First-principles data

| Formula | Symmetry | experimental value | Method | Shear modulus [GPa] | Young's modulus [GPa] |
|---|---|---|---|---|---|
| TmRu3B2 | P6/mmm | - | PBE | 108 | 280 |
| MnVO2F4 | P1 | - | r²SCAN+U | 40 | 84 |
| Mg2Ga5 | I4/mmm | - | PBE | 27 | 69 |
| MnBe4Si | F-43m | - | r2SCAN | 101 | 246 |
| Y2OsIr3B4 | C2 | - | r2SCAN | 47 | 132 |
| CaSiB3 | P4/mbm | - | r2SCAN | 81 | 200 |
| CoNiSi | P-62m | - | PBE | 88 | 232 |
| KFeN2 | C2/c | - | r2SCAN | 15 | 38 |
| rutile hafnium oxide | P42/mnm | HfO2 (P21/c): shear modulus 109.2 GPa (powder, sonic resonance at room temperature); HfO2 (phase not stated): Young's modulus 220 GPa | r²SCAN+rVV10 | 108 | 281 |
| RbBeP | C2/m | - | r²SCAN+rVV10 | 17 | 42 |
| FeO(OH) (iron oxyhydroxide) | Pca21 | - | r²SCAN+rVV10 | 88 | 225 |
| TiTa2V3 | R-3m | - | PBE | 38 | 107 |
| ScNbB4 | P6/mmm | - | r2SCAN | 243 | 547 |
| Cs3AuPb4 | P-4m2 | - | r²SCAN+rVV10 | 9 | 22 |
| PtTi2O6 | P-31m | - | r²SCAN+rVV10 | 37 | 94 |
| La2U3O12 | P-3m1 | - | r2SCAN | 48.5 | 133 |